Q: What does r2SCAN shifted to the HSE06 gap give for NaPdUS3 [No. 63]?
A: The refractive index for 589 nm light polarised parallel to the a-axis is 2.47, the RI at 589 nm (along b) is 2.49 and the RI at 589 nm (along c) is 3.22.

Q: What does DFT-r2SCAN give for the a-Ta0.7La0.3O1.6N0.4/4H-SiC interface (remark: a learned potential made the glass)?
A: The insulator mass density ρ is 7.345 g cm⁻³ and the high-frequency dielectric constant of the insulator is 4.604.

Q: What does DFT-r2SCAN give for Ti5VIr4 [No. 51]?
A: The shortest Ti–Ir bond length is 2.63 angstrom and the shortest Ti–V bond length is 2.68 angstrom.

Task: estimate the r2SCAN+U result for BiCrNbO6 [No. 35] (at 600 K).
Answer: κL 2.3 W/mK, lattice contribution to thermal conductivity in the isotopically pure limit 2.3 W/mK, κL at 100 nm grain size 2.1 W/mK, lattice heat diffusivity 0.74 mm²/s, constant-volume volumetric heat capacity ρc_v 3.17 MJ/(m³ K) and anharmonic linewidth/frequency (heat-capacity-weighted, %) 5.8

Task: estimate the DFT-r2SCAN result for Mn2Hf3S8 [No. 12].
Answer: root mean square displacement (RMSD) of Mn along the crystallographic a axis at 298 K 0.108 angstrom, RMS atomic displacement (Mn, b axis, 298 K) 0.108 angstrom, rms thermal displacement of Mn atoms parallel to c at 298 K 0.111 angstrom, root mean square displacement (RMSD) of Hf along the crystallographic a axis at 298 K 0.100 angstrom, RMS atomic displacement (Hf, b axis, 298 K) 0.095 angstrom and rms thermal displacement of Hf atoms parallel to c at 298 K 0.088 angstrom

Task: estimate the PBE0 result for C replacing Al (CAl) in sapphire (aluminum(III) oxide).
Answer: (2+/3+) CTL above the VBM 0.63 eV, (+/2+) CTL above the VBM 0.98 eV, (0/+) CTL above the VBM 5.13 eV and (-/0) CTL above the VBM 5.42 eV

Q: What does SevenNet-l3i5 (machine-learned potential) give for MnTe [P63/mmc] (remark: not the ground state)?
A: The volume per atom is 22.8 A^3/atom.
Experiment gives MnTe (Fm-3m) a volume of 26.73 Å³/atom (diffraction).

Task: estimate the GW (G0W0@r2SCAN) result for BiTe2 [C2/m].
Answer: calculated bandgap energy 0.75 eV

Q: What does DFT-PBEsol give for AgInTe2 [I-42d]?
A: The calculated lowest direct bandgap is 0.08 eV.
As measured, AgInTe2 (I-42d) has a smallest direct gap of 1.12 eV (300 K, absorption).

Q: What does r2SCAN+rVV10 give for HgBeTe2 [Cm]?
A: The mean on-site interatomic force constant (IFC) for Hg is 72 N/m, the mean on-site interatomic force constant (IFC) for Be is 88 N/m and the mean on-site interatomic force constant (IFC) for Te is 121 N/m.

Task: estimate the DFT-r2SCAN result for VMoAl [No. 63].
Answer: formation energy -0.24 eV per atom

Q: What does r2SCAN+rVV10 with HSE06 band edges give for Al replacing Mg (AlMg) in ordered Mg0.8Zn0.2Se [No. 160] (site 3a at 0 0 0.4, in the growth that favours it most)?
A: The formation energy in the +1 charge state with the Fermi level at the valence band maximum is -2.01 eV, the formation energy in the 0 charge state with the Fermi level at the valence band maximum is 0.98 eV and the formation energy in the -1 charge state with the Fermi level at the valence band maximum is 4.67 eV.

Q: What does r2SCAN shifted to the HSE06 gap give for Ba3Sb2O6 [No. 12]?
A: The calculated offset of the absorption onset above the band gap is 0.06 eV, the energy at which direct absorption first reaches 10 per micrometre is 3.69 eV, the α_direct at λ = 589 nm is 1.0 per μm and the theoretical maximum power conversion efficiency of a 0.5 μm thick solar cell from direct absorption is 18.7 %.

Q: What does DFT-HSE06 give for C5H8N2O5 [No. 2]?
A: The calculated lowest direct bandgap is 5.96 eV and the calculated E_gap with SO coupling is 5.94 eV.

Q: What does DFT-HSE06 give for Cu(O2)F [No. 20]?
A: The calculated bandgap energy is 0.49 eV.

Task: estimate the DFT-r2SCAN result for AuSn2P [No. 160].
Answer: ⟨V_Bader⟩(Au) 25.9 Å^3, ⟨V_Bader⟩(Sn) 20.6 Å^3 and ⟨V_Bader⟩(P) 22.7 Å^3

Task: estimate the r2SCAN+rVV10 result for Ba3Ag2Zn2P4 [P-3m1].
Answer: bulk elastic modulus 61 GPa

Task: estimate the r2SCAN+rVV10 result for (Ti0.64Zr0.36)O2 glass (remark: a learned potential made the glass).
Answer: mass per unit volume 4.583 g cm⁻³, Young's modulus 135.217 GPa, avg. CN of cations 6.114, mean bond length ⟨d⟩ 2.024 angstrom and formation energy E_f -3.430 eV per atom

Task: estimate the r2SCAN+U result for Cu2CoSiO5 [No. 12].
Answer: total magnetic moment per atom 0.00 Bohr magnetons per atom

Task: estimate the DFT-r2SCAN result for In2Al5As6P [R3m].
Answer: effective mass of electrons 0.34 mₑ

Q: What does DFT-r2SCAN give for Nb4Mo2C3As3 [C2/c]?
A: The bulk resistivity times mean free path along the axis where the product is largest is 23.4 ×10⁻¹⁶ Ω m².

Q: What does r2SCAN+U give for Ni2Fe3Sn(PO4)6 [No. 146]?
A: The total magnetic moment per atom is 0.52 Bohr magnetons per atom.

Q: What does DFT-r2SCAN give for La2Ag2Al3 [No. 12]?
A: The Bader partial charge averaged over La sites is 1.29 e, the Bader partial charge averaged over Ag sites is -1.26 e and the Bader partial charge averaged over Al sites is -0.02 e.

Q: What does DFT-PBEsol give for MgHg3S3Te [Pmn21]?
A: The volume per atom is 26.7 A^3/atom.

Q: What does DFT-r2SCAN give for La4Co3Al16 [No. 123]?
A: The formation energy is -0.39 eV per atom.

Task: estimate the r2SCAN+SOC result for negative charge carriers (e⁻) in ordered Hg0.5Cd0.5O [No. 166] (remark: The undoped crystal's own electrons and holes change the coefficient by 10 μV/K or more up to 10¹⁸ per cm³ at 900 K, and the second set's often at heavier doping and lower temperature too. Those values hang on the gap, and on giving electrons and holes the same relaxation time. r2SCAN usually makes a gap too narrow. HSE06 gives these bands a gap of 1.96 eV).
Answer: thermoelectric power at 600 K and a carrier density of 1e+18 cm⁻³ -454 uV/K, thermoelectric power at 600 K and a carrier density of 1e+19 cm⁻³ -261 uV/K and thermoelectric power at 600 K and a carrier density of 1e+20 cm⁻³ -99 uV/K

Q: What does DFT-r2SCAN give for CsRe(PO4)2 [No. 147]?
A: The valence-band hole effective mass within the ab plane is 5.5 mₑ.

Task: estimate the DFT-HSE06 result for Ga3B2NP4 [No. 160].
Answer: calculated bandgap energy 0.38 eV

Q: What does DFT-r2SCAN give for the (001) surface of La5Ru2Sn [I4/mcm] (ending in half a plane of Sn over 2 La)?
A: The mean of the two principal surface stresses (tension positive) is 0.3 N/m.

Task: estimate the r2SCAN+rVV10 result for CH6N8O5 [No. 11].
Answer: conduction-band density-of-states effective mass 24 mₑ, effective conduction band density of states (300 K) 2.9e+21 cm⁻³, energy separation between the two lowest conduction bands 0.00 eV, hole effective mass 24 mₑ, mdh* 14 mₑ and valence band effective density of states Nv at 300 K 1.3e+21 cm⁻³

Task: estimate the DFT-r2SCAN result for TaNiAs2 [No. 164].
Answer: reflectivity at 450 nm 52 %, reflectivity at 550 nm 55 %, reflectivity at 633 nm 56 % and reflectivity at 650 nm 55 %

Q: What does r2SCAN+U give for W4B6O15 [No. 146]?
A: The maximum local magnetic moment is 1.36 μ_B, the μ0M is 0.00 T and the E(lowest non-FM order) − E(FM) is -343 meV per magnetic atom.